| Formula | Space group | System | Theory | Remark | Volume per atom [Å³/atom] | experiment |
|---|---|---|---|---|---|---|
| HfNi2Si2 | I4/mmm, no. 139 | - | DFT-r2SCAN | - | 13 | - |
| ordered Ti1.5Zr1.5Au | R32, no. 155 | - | PET-MAD-S 1.6 (machine-learned potential) | - | 19 | - |
| ordered Ba0.75Sr0.25Hf0.0625Ti0.9375O3 | R3m, no. 160 | - | r2SCANh | - | 13 | - |
| InSnGeN3 | P6_3, no. 173 | without spin polarization | r2SCAN+rVV10 | - | 17 | - |
| Mn3ZnC | Pm-3m, no. 221 | under biaxial strain of -1.2% in the (110) plane | DFT-r2SCAN | - | 12 | - |
| Zn2TiO4 | Fd-3m | - | DFT-r2SCAN | - | 11 | Zn2TiO4 (P4322): volume = 10.81 Å³/atom (diffraction) |
| ordered Al0.25In0.75P0.25Sb0.625As0.125 | Cm, no. 8 | - | DFT-r2SCAN | - | 30 | - |
| Sr4Zn | I4/m, no. 87 | - | DFT-r2SCAN | - | 45 | - |
| rutile RuO2 | - | - | r2SCAN+D3 | - | 10 | volume = 10.45 Å³/atom (diffraction) |
| ordered CdSe0.2Te0.8 | R3m, no. 160 | - | DFT-PBEsol | - | 33 | - |
| TaAs2 | P6_422, no. 181 | - | HISS | - | 16 | - |
| TaSiP2 | Amm2, no. 38 | - | BEEF-vdW | - | 16 | - |
| VTi2SiC4 | P3m1, no. 156 | - | DFT-PBEsol | - | 12 | - |
| MoNi5 | P-62m | - | OFR2 | - | 11 | - |
| Ag3AuS2 | Ibam | - | DFT-PBEsol | doubtful: it relaxed to a cell whose proportions differ from the given one's by over 8% | 18 | Ag3AuS2 (P4132): volume = 19.13 Å³/atom (diffraction) |
| TmAgSi | P-62m, no. 189 | - | DFT-r2SCAN | - | 19 | - |
| PbPdBr6 | C2/c, no. 15 | - | DFT-r2SCAN | - | 31 | - |
| Ti6Co3Ni | P2_1/m, no. 11 | - | DFT-r2SCAN | - | 14 | - |
| RbYHg2F8 | C2/m, no. 12 | - | DFT-r2SCAN | - | 16 | - |
| K3MnO4 | I-42m | - | r2SCAN+U | - | 18 | - |
| Ba3MgRu2O9 | P63/mmc | - | DFT-r2SCAN | - | 14 | - |
| Ga6AlN2As5 | Cm, no. 8 | - | PET-OMat-S (machine-learned potential) | - | 20 | - |
| SrGe(PO4)2 | C2/c, no. 15 | - | DFT-r2SCAN | - | 12 | volume = 12.17 Å³/atom (293 K, diffraction) |
| InTi2RuO5 | Pmma | - | r2SCAN+U | - | 13 | - |
| Cs2SnI6 | Fm-3m | - | r2SCAN+D3(BJ)-ATM | - | 45 | volume = 43.67 Å³/atom (293 K, diffraction) |
| Rb2GaNpBr6 | P2_1/c, no. 14 | - | r2SCAN+U | - | 38 | - |
| Y8CN3S4 | R-3m, no. 166 | - | DFT-r2SCAN | - | 18 | - |
| La2PdPtAu | P21/m | - | DFT-r2SCAN | - | 24 | - |
| ReIr5 | Cmmm, no. 65 | - | r2SCAN+SOC | - | 14 | - |
| Ni14CuAl | Amm2, no. 38 | - | DFT-r2SCAN | - | 11 | - |
| Ga2S2Se | Cc, no. 9 | - | DFT-HSE06 | - | 24 | - |
| RhHfO2(BO3) | P2_1/c, no. 14 | - | DFT-r2SCAN | - | 10 | - |